Simulation summary

Task: estimate the PBE result for EuCrO3 (europium chromium oxide) [Pm-3m].
Answer: B_0 184 GPa

Q: What does PBEsol give for LiPdIn2 [Fm-3m]?
A: The B_0 is 83 GPa.

Q: What does PET-OMAD-S (machine-learned potential) give for α-lithium aluminium oxide?
A: The B_0 is 140 GPa.

Task: estimate the PBEsol result for ordered BaTe0.75S0.25 [Pm-3m].
Answer: B_0 34 GPa

Q: What does PBEsol give for Nb5C2N3 [P-6m2]?
A: The B_0 is 314 GPa.

Q: What does r²SCAN+rVV10 give for MoSi2N4 [P63/mmc]?
A: The B_0 is 138 GPa.

Q: What does r2SCAN give for AlB2-type LuB2 [P6/mmm] (no spin)?
A: The B_0 is 183 GPa.

Q: What does PBE give for cubic perovskite caesium calcium fluoride [Pm-3m]?
A: The B_0 is 47 GPa.
In experiments on CsCaF3 (Pm-3m), the bulk modulus is 50.9 GPa (from measured elastic constants).

Q: What does PBEsol give for HfZrN2 [P-6m2]?
A: The B_0 is 272 GPa.

Q: What does PBEsol give for La3YS4 [Pm-3m]?
A: The B_0 is 93 GPa.

Task: estimate the r²SCAN+rVV10 result for V2Co2GaSb (vanadium cobalt gallium antimonide) [I-42d].
Answer: B_0 177 GPa

Q: What does PBEsol give for MgZnO2 [R-3m]?
A: The B_0 is 173 GPa.

Task: estimate the r²SCAN+rVV10 result for CsNa2Au3Bi2 intermetallic [R-3m].
Answer: B_0 19 GPa

Q: What does r2SCAN give for TaBeGe [P63/mmc]?
A: The B_0 is 177 GPa.

Q: What does r2SCAN give for Na2LiPd4In intermetallic [P4/mmm]?
A: The B_0 is 66 GPa.

Task: estimate the MACE-MPA-0 (machine-learned potential) result for TaC (tantalum(IV) carbide) [P6_3/mmc].
Answer: B_0 284 GPa
As measured, TaC (Fm-3m) has a bulk modulus of 344 GPa (room-temperature experiment of Brown et al. 1966).

Q: What does PET-OMAD-S (machine-learned potential) give for ordered Cs0.75K0.25Cl [Pm-3m]?
A: The B_0 is 14 GPa.

Task: estimate the PBEsol result for ordered Ga0.5Sc0.5N [R3m].
Answer: B_0 159 GPa

Task: estimate the PBEsol result for BaMg3S4 [Pm-3m].
Answer: B_0 62 GPa

Q: What does r2SCAN give for NaNbSe2 (sodium niobium selenide) [P6_3/mmc]?
A: The B_0 is 68 GPa.

Q: What does PET-OMAD-S (machine-learned potential) give for TiAgIrAl intermetallic [F-43m]?
A: The B_0 is 176 GPa.

Task: estimate the r2SCAN result for HfRh2B2 (hafnium rhodium boride) [Cc].
Answer: B_0 247 GPa

Q: What does PBEsol give for wurtzite gallium mononitride (under biaxial strain of -2.25% in the (0001) plane)?
A: The B_0 is 218 GPa.
When unstrained GaN (wurtzite, P63mc) is measured, the bulk modulus is 195 GPa.

Q: What does rev-vdW-DF2 give for graphite (carbon) [P6_3/mmc] (under biaxial strain of +1.5% in the (0001) plane)?
A: The B_0 is 138 GPa.
Experiment gives unstrained C (graphite, P63/mmc) a bulk modulus of 34 GPa.